1. TiPt2 [#65]: EAM (force field) lowest ω_opt(Γ) (< 0 if imaginary) 79.33 cm⁻¹
2. LiMgH3 [#33]: DFT (r2SCAN) ΔHf -0.33 eV per atom
3. MoS2, freestanding sheet, two layers, turned 180°, S over a hollow: PET-OMat-S+D3(BJ) (machine-learned potential) binding energy per unit area between the two layers 0.451 J/m²
4. ordered Sn0.5Si0.5O2 [#82], -3.6% uniaxial strain along [001]: DFT (LDA) theoretical electronic band gap 3.22 eV
5. Na3Ra [#194]: DFT (r2SCAN) magnetic moment per atom 0.00 Bohr magnetons per atom
6. Sr2Eu2P2O [I4/mmm]: r²SCAN+rVV10 ΔHf -1.85 eV per atom
7. Al3PAs2 [#156]: GFN1-xTB (tight binding) C44 26.39 GPa, Poisson's ratio (Voigt–Reuss–Hill average) 0.303, empirical-model Hv 4.688 GPa, longitudinal sound speed in the polycrystalline material 5.708 km s⁻¹, vt (polycrystal) 3.037 km s⁻¹, Debye temperature ΘD from the average sound velocity 363.2 K
8. ScSe [#194]: isotropic Eliashberg theory in PBEsol superconducting transition temperature from isotropic Eliashberg theory 0.0 K
9. MnFeCoSi [F-43m]: r²SCAN, quasi-harmonic to first order average linear CTE at 300 K (r2SCAN) 8.9 ppm/°C, r²SCAN mean coefficient of linear thermal expansion (CLTE) between 300 and 1000 K 10.0 ppm/°C, r2SCAN-calculated mean Grüneisen constant at 300 K 1.81, (∂P/∂T)_V at 300 K (r2SCAN) 6.16 MPa/K
10. KNiP3O9 [#146]: DFT (r2SCAN) atomic volume 14.6 A^3/atom [experiment: volume = 14.58 Å³/atom (diffraction)]
11. Co6Fe3S8 [#166]: DFT (PBE) crystal density 5.48 g/cc, energy above the convex hull of competing phases 35 meV/atom, atomization energy per atom 4.53 eV per atom, total DOS at the Fermi energy 0.63 per eV per atom
12. Ag2NbSbO6 [#74]: DFT (r2SCAN) atomic volume 13.9 A^3/atom
13. AlBP2 [#160]: DFT (PBEsol) mh* (harmonic average over directions) 0.347 m_e, arithmetic mean of the Voigt and Reuss shear moduli 71.77 GPa, VRH Young's modulus 176.3 GPa, C11 197.4 GPa, C12 48.28 GPa
14. tetragonal CsPb2Cl5: DFT (r2SCAN) atomic volume 31.2 A^3/atom [experiment: volume = 30.19 Å³/atom (223 K, diffraction)]
15. W5Nb3 [#155]: DFT (PBEsol) lowest ω_opt(Γ) (< 0 if imaginary) 106.0 cm⁻¹, phonon-limited basal-plane resistivity at 300 K 49.02 μΩ-cm, c-axis electron-phonon resistivity at 300 K 47.65 μΩ-cm, electron-phonon mass enhancement parameter λ 0.616, conduction-electron mean free path at 300 K 2.967 nm
16. ordered Sc0.5Al0.5N [#166], on the lattice of InAlN2: DFT (PBEsol) mean NN distance 2.158 Å, average distance from the Sc site to its 6 nearest neighbors 2.241 Å